First-principles data

At the r2SCAN level, the (10-14) face of Ag₄SnP₁₀ (space group R3m) (terminated by 3 P over Ag) shows a work function φ of 5.12 eV.
At the r2SCAN-L level, a Cl_N center in Ti₄SnSiN₂ (space group P-6m2) (substitution level 1/8) (remark: doubtful: it includes the strain energy of another functional's geometry) shows a substitutional energy of 4.05 eV.
At the HSE06 level, Tl₃CrF₆ (space group P2₁/c) shows a theoretical direct gap E_g^dir of 4.58 eV and a theoretical SOC-corrected band gap of 4.28 eV.
At the r2SCAN+D3(BJ) level, BiSb₃S₂Se₂Te₂ (space group Pm) ([100] axis strained uniaxially by -3.6%) shows a volume per atom of 28.7 Å^3/atom.
According to r2SCAN, fcc hafnium has a volume per atom of 22.4 Å^3/atom. In the lab, Hf (P63/mmc) shows a volume of 22.38 Å³/atom (diffraction).
According to r2SCAN, CaPd₂As (space group Pnma) has a (ρλ)_max (worst transport axis) of 48.9 ×10⁻¹⁶ Ω m².
At the r2SCAN level, the (001) surface of CuNbTe2 (space group P21/m) (ending in Cu over Te) shows a direction-averaged surface stress (tensile positive) of 0.3 N/m.
At the DD-r2SCANH level, K2GeAs2 (space group Ibam) shows a theoretical VBM–CBM gap of 1.99 eV.
At the r2SCAN+rVV10 level, hexagonal Re(10-10) covered by body-centered cubic Mo(110) shows a W_sep of 5.66 J/m2, a d_min (film–substrate) of 2.45 Å and a contact potential across the interface of -0.09 eV.
At the r2SCAN level, YMn₆Si₆ (space group P6/mmm) shows an electric field gradient V_zz at Y of -0.87 ×10²¹ V/m², an EFG asymmetry (Y) of 0.00, an electric field gradient V_zz at Mn of -5.40 ×10²¹ V/m², an EFG asymmetry (Mn) of 0.73, an absolute value of the nuclear quadrupole coupling constant of manganese of 43.1 MHz and a Mn NQR frequency ν_NQR (highest line) of 11.9 MHz.
At the r2SCAN+rVV10 level, CuSn(NH₃)₂(OH)₆ (space group P-1) shows a density-of-states mass of conduction electrons of 24 m_0, a CB effective density of states at 300 K of 2.9e+21 per cm³, a separation between the lowest conduction band and the next one of the same spin of 1.25 eV, a valence-band density-of-states effective mass of 19 m_0, a N_V (300 K) of 2.1e+21 per cm³ and a ΔE to next VB (same spin) of 0.28 eV.
At the r2SCAN+rVV10 level, Fr₂AgCl₇ (space group I4/mmm) shows an electron eff. mass (ab plane) of 0.39 m_0.
At the r2SCAN shifted to the HSE06 gap with spin–orbit coupling level, Rb₂NpNb₃O₁₂ (space group R-3m) shows a long-wavelength index of refraction of 2.11, an ε_inf of 4.43, a refractive index at a wavelength of 589 nm of 2.21, a double refraction at long wavelengths of 0.047, an optical birefringence at 589 nm of 0.037 and a photon energy hν at the 1 per micron onset of direct absorption of 2.68 eV.
At the r2SCAN+U level, ZnSc₂VO₆ (space group P1) shows a band gap pressure coefficient of -10.1 meV/GPa, a theoretical volumetric deformation potential of the energy gap of 1.48 eV, a theoretical rate of change of the minimum vertical gap with the natural logarithm of volume of 0.76 eV, a slope of ln(magnetic moment) vs. ln(volume) of 0.30 and a K of 146 GPa.
At the MACE-MPA-0 (machine-learned potential) level, Ru₃Rh₂Al₅ (space group P2/m) shows a lowest Γ-point phonon frequency excluding acoustic modes (imaginary reported as negative) of 122.1 cm-1.
According to r2SCAN+rVV10 shifted to the HSE06 gap, CsPuGeS₃ (space group P2₁/m) has a theoretical absorption edge offset above E_g of 0.21 eV, a direct optical absorption coefficient α at λ = 589 nm of 3.7 per μm and a maximum theoretical PV efficiency for a 0.5-micrometer-thick absorber (direct absorption only) of 26.6 %.
At the r2SCAN level, Nb₈Mn (space group I4/mmm) shows a density of 8.41 g/cm³, a decomposition energy ΔE_d (compound minus competing phases) of 25 meV per atom, a cohesive energy of 6.06 eV/atom and a density of states at the Fermi energy of 1.13 per eV per atom.
According to r2SCAN, Mg3CrPt12 (space group P4/mmm) has a density of states at the Fermi level with spin-orbit coupling of 0.96 per eV per atom and a cohesive energy with SOC of 4.93 eV/atom.
At the HSE06 level, Oᵢ-F_O in α-aluminum oxide (space group R-3c) (remark: the host may rearrange around F_O–O_i(+1)) shows a binding energy for F_O⁺ + Oᵢ⁰ ⇌ (F_O–Oᵢ)⁺ (isolated defects minus complex) of 0.44 eV.
According to r2SCAN+rVV10, Rb₂LiAlBr₆ (space group P-3m1) has an E_form of -1.69 eV/atom.
According to r2SCAN, YZrRh (space group Pnma) has an electric field gradient V_zz at Rh of 12.4 ×10²¹ V/m² and an EFG asymmetry (Rh) of 0.42.
According to r2SCAN+rVV10, Sr3Al2P4 (space group Pnnm) has an energy separation between the two highest valence bands of 0.00 eV.
At the PET-OMat-S (machine-learned potential) level, In3GaPAs3 (space group Amm2) shows a lowest Γ-point phonon frequency excluding acoustic modes (imaginary reported as negative) of 36.16 cm-1.
According to PBEsol, Zn₂STe (space group P3m1) (ε = +3% along [0001], all other strain components zero) has a strain energy of 6.499 meV per atom and a uniaxial tensile stress (negative in compression) of 3.431 GPa.